At the r²SCAN+D3(BJ) level, Ga3Se4Te2Tl3 [Cm, No. 8] (remark: doubtful: the gap is so narrow that the bands may be crossed or inverted) shows a calculated min. direct gap of 0.045 eV.
According to GGA-PBEsol, ordered Mg0.25Hg0.25Zn0.5Se [P3m1, No. 156] has a calculated min. direct gap of 0.392 eV.
At the HSE level, Ag2Se3Sn [Cmc2_1, No. 36] ((001)-plane biaxial strain: -1.5%) shows a calculated min. direct gap of 0.689 eV.
At the HSEsol level, ordered Fe2Si1.5Ge1.5 [C222, No. 21] shows a calculated min. direct gap of 0.756 eV.
According to r²SCAN+SOC, Cs2Cu2SSe [Amm2] has a calculated min. direct gap of 1.855 eV.
According to HSE, ordered Hf0.75Zr0.25O2 [P-4m2, No. 115] ((100)-plane biaxial strain: -1.5%) has a calculated min. direct gap of 5.988 eV.
According to DSH, Hf2TaIrO8 [Cmm2] has a calculated min. direct gap of 3.384 eV.
At the HSE12 level, Au3CsRb2Sb2 [R-3m, No. 166] shows a calculated min. direct gap of 1.840 eV and a median optical transition energy E_med of 3.773 eV.
According to TASK, RbBe2F5 [C2] (+4.5% shear strain between [010] and [100]) has a calculated min. direct gap of 11.36 eV.
According to GGA-PBEsol, NaMg2AlSeS3 [Cm] (+1% biaxial strain in the (010) plane) has a calculated min. direct gap of 2.980 eV.
At the vdW-DF3-opt1 level, Mo2Te6W [P-6m2, No. 187] shows a calculated min. direct gap of 0.952 eV.
According to r²SCAN+rVV10, SiTe [Cmc2_1, No. 36] (optimized starting from the Cmc2_1 phase) has a calculated min. direct gap of 0.711 eV.
At the HSE level, Bi3Mg4Rb [P4/mmm, No. 123] shows a calculated min. direct gap of 1.073 eV and a directionally averaged hole effective mass (harmonic mean) of 0.445 mₑ.
According to HSE06+D3(BJ), ordered WS1.5Te0.5 [P3m1, No. 156] (+2% uniaxial deformation along [11-20]) has a calculated min. direct gap of 1.233 eV.
According to GGA-PBEsol, Cl6SnZn [R-3, No. 148] has a calculated min. direct gap of 1.855 eV.
At the GW (G0W0 from HSE06) level, CaTe [P63/mmc] (at 1.5 GPa, started as wurtzite) shows a calculated min. direct gap of 3.958 eV.
According to r²SCAN, vacancy-ordered double perovskite Cs2TeBr6 [Fm-3m] has a calculated min. direct gap of 2.477 eV.
At the HSE12s level, alpha-PbO2-type O2Sn [Pbcn, No. 60] shows a calculated min. direct gap of 3.504 eV and a median optical transition energy E_med of 11.35 eV. Measurements on O2Sn (Pbcn) find a band gap of 3.74 eV (film, optical transmission).
At the HSE level, the (001) surface of Sn5SSe4 [I4/mmm] (14.8 Å film) shows a calculated min. direct gap of 0.305 eV.
At the r²SCAN level, CMgN2 [R-3m, No. 166] (-3% strain along [11-20], no Poisson relaxation) shows a calculated min. direct gap of 5.171 eV.
According to r²SCAN+SOC, AlGeP [P3m1, No. 156] has a calculated min. direct gap of 1.352 eV.
At the M11-L level, Ge6Se5Te [C2/m, No. 12] (external pressure of 2 GPa) shows a calculated min. direct gap of 0.969 eV.
According to HSE, S2Sn [Fd-3m, No. 227] (external pressure of 2 GPa) has a calculated min. direct gap of 2.246 eV and a directionally averaged hole effective mass (harmonic mean) of 0.752 mₑ. Measurements on S2Sn (CdI2 type, P-3m1) at ambient pressure find a smallest direct gap of 2.88 eV (single crystal, forbidden direct transitions, optical absorption).
At the HSE level, Ag4O4S4SbY3 [I4mm, No. 107] shows a calculated min. direct gap of 2.616 eV.
According to HISS, ordered NaBa0.5Sr0.5As [P-4m2, No. 115] has a calculated min. direct gap of 2.034 eV, a directionally averaged hole effective mass (harmonic mean) of 1.113 mₑ, a Voigt–Reuss–Hill shear modulus of 14.65 GPa, a Hill-averaged Young's modulus of 37.83 GPa, a second-order elastic constant C11 of 49.81 GPa and a second-order elastic constant C12 of 24.92 GPa.
According to SCAN, MnRhSiTi [F-43m, No. 216] has a calculated min. direct gap of 1.129 eV.
According to optB88-vdW, CO2 [R-3c] has a calculated min. direct gap of 6.627 eV.
According to rSCAN, ordered Cs0.5K0.5F [R-3m, No. 166] has a calculated min. direct gap of 6.428 eV.
At the GGA-PBEsol level, Cl4Cs2InK [Cm, No. 8] shows a calculated min. direct gap of 2.847 eV.
At the GGA-PBEsol level, CsF6KSn [P312, No. 149] shows a calculated min. direct gap of 5.488 eV.
According to r²SCAN-L, LiBiO3 [R3c] (on the lattice of LiNbO3) has a calculated min. direct gap of 1.254 eV. Measurements on unstrained LiBiO3 (Pccn) find an optical gap of 1.8 eV (diffuse reflectance).
At the GGA-PBEsol level, β-HNSr(0 0 1) (t_film = 11.1 Å) shows a calculated min. direct gap of 1.237 eV.